Computed values

* half-Heusler SnPtMn: hybrid DFT (HSE06) net magnetization 1.40 μB per atom [measured: net moment = 1.14 μB/atom]
* AlNiCoMn in F-43m, No. 216: DFT-PBEsol calculated band gap E_g 0.00 eV
* SnCoBiO5 in C2/c, No. 15: r2SCAN+U electron effective mass along b 4.5 m_0, electron effective mass m_e* at 15° from c 9.2 m_0, electron effective mass m* along a direction tilted 15° from the reciprocal axis a* 48 m_0
* Na2Be2PAs in P-6m2: DFT-PBEsol Debye temperature Θ_D from the average sound velocity 474.4 K
* TlLi2AsBr6 in R-3, No. 148: DFT (r2SCAN) lowest q = 0 optical phonon frequency ν_opt (minus sign if imaginary) 30.61 cm^-1, mean high-frequency relative permittivity 4.128, zero-frequency electronic refractive index (directional average) 2.032
* Fr6OTe2 in P-3m1, No. 164: r2SCAN+rVV10 n(O 2p) per atom summed over filled states 5.4, oxygen 2p band centre (filled states only, valence band top at zero) -0.23 eV, n(Te 5s) per atom summed over filled states 1.9, tellurium 5s band centre (filled states only, valence band top at zero) -9.14 eV, n(Te 5p) per atom summed over filled states 5.3, tellurium 5p band centre (filled states only, valence band top at zero) -0.57 eV
* C4O8N8Cl4 in P2_1/c, No. 14: r2SCAN+rVV10 valence-band hole effective mass at an angle of 2° to a 2.2 m_0, effective mass of holes at 2° to the ab-plane normal 46 m_0
* Li4OBr2 in I4/mmm, +0.75% uniaxial strain along [110]: hybrid DFT (HSE06) (remark: without LO-TO splitting) highest phonon wavenumber at q = 0 (without LO–TO splitting) 536 cm^-1
* In3RuBa in Pm-3m, No. 221: DFT (r2SCAN) saturation magnetisation μ_0M_s 0.044 T, spin polarization ratio at the Fermi level -20 %
* Bi2Pd4Zr3Sb2 in I-42m, No. 121, p-type conduction: r2SCAN + SOC (remark: The undoped crystal's own electrons and holes change the coefficient by 10 μV/K or more up to 10¹⁸ per cm³ at 600 K and up to 10¹⁹ at 900 K, and the second set's often at heavier doping and lower temperature too. Those values, of which some even have their sign reversed, hang on the gap, and on giving electrons and holes the same relaxation time. HSE06 gives these bands a gap of 0.78 eV) Seebeck coefficient α for a doping density of 1e+18/cm³ at 600 K 611 μV/K, Seebeck coefficient α for a doping density of 1e+19/cm³ at 600 K 494 μV/K, Seebeck coefficient α for a doping density of 1e+20/cm³ at 600 K 300 μV/K, Seebeck coefficient α for a doping density of 1e+21/cm³ at 600 K 126 μV/K
* rhombohedral AgBiSe2 in R-3m: hybrid DFT (HSE06) calculated E_g^dir 1.39 eV, calculated energy gap including spin-orbit interaction 0.39 eV, calculated minimum direct band gap with spin-orbit coupling 0.96 eV [measured: AgBiSe2 (P-3m1): band gap = 0.6 eV (at an unstated temperature)]
* Ga2Sc3 in P4/mbm, No. 127: DFT (r2SCAN) imaginary part of the dielectric constant due to interband transitions at 3 eV 9.0, imaginary part of the dielectric constant due to interband transitions at 5 eV 8.1
* CsCdRhF6 in Imma: DFT (r2SCAN) atomic volume 17.6 Å³/atom
* Cu2PdSc2 in I4/mmm, No. 139: HSE03 DOS near E_F (about ±0.2 eV) 0.427 states/eV per atom
* BaSnB2O6 in R-3, No. 148: G0W0 with spin-orbit coupling calculated band gap E_g 6.80 eV
* Ru2P2Se in Pnma: r2SCAN+rVV10 calculated density 7.44 g/cc, energy relative to the most stable decomposition products 151 meV/atom, atomization energy per atom 5.17 eV/atom, density of states at the Fermi energy 0.17 per eV per atom
* rubidium ditungstate (Rb2W2O7) in P2_1/c, No. 14, temperature: 300: Boltzmann equation in PBEsol PBEsol-BTE ⟨κ_lat⟩ at 300 K 2.12 W/m·K, lowest directional κ_L at 300 K from the PBEsol phonon Boltzmann transport equation 0.58 W/m·K, κ_L,max/κ_L,min at 300 K from the PBEsol phonon BTE 6.24, mean relative phonon linewidth at 300 K (BTE, PBEsol) 3.32 %, fraction of lattice thermal conductivity due to wave-like tunneling at 300 K from the Boltzmann transport equation with PBEsol 14.48 %
* CrCuCsCl6 in C2, No. 5: hybrid DFT (HSE06) largest unsigned sphere-projected magnetic moment among chromium sites 2.73 μB, largest unsigned sphere-projected magnetic moment among copper sites 0.68 μB
* GaCoV in P-62m, No. 189: DFT (r2SCAN) bulk resistivity times mean free path along the axis where the product is largest 43.4 ×10⁻¹⁶ Ω m²
* La6Mg4Pd13 in Im-3m: DFT (r2SCAN) unscreened plasma frequency 2.66 eV, Fermi-surface rms average of v_F 4.23 ×10⁵ m/s, ρλ 30.5 ×10⁻¹⁶ Ω m²
* Sn3GaRh2Ca2 in Cm, No. 8: DFT (r2SCAN) bulk modulus K 74 GPa
* YBa3B9O18 in P6_3/m, No. 176: r2SCAN shifted to the HSE06 gap photon energy hν at the 1 per micron onset of direct absorption 7.63 eV, calculated energy difference ΔE (absorption onset minus band gap) 0.54 eV, photon energy hν at the 10 per micron onset of direct absorption 8.31 eV, direct optical absorption coefficient α at λ = 589 nm 0.00 per μm, photovoltaic efficiency limit of a 0.5 μm film from direct optical transitions 0.0 %
* CuNiCoNb in Pmmm, No. 47: DFT-PBEsol polycrystalline transverse sound velocity 2.404 km/s, Debye temperature Θ_D from the average sound velocity 351.5 K
* 1L MoS2 on a Rh(100) electrode: r2SCAN+rVV10 with HSE06 band edges (remark: this method failed a lab check: a barrier's change between two contacts, against spectra) E_c − E_F at the interface 0.88 eV, E_F − E_v at the interface 1.198 eV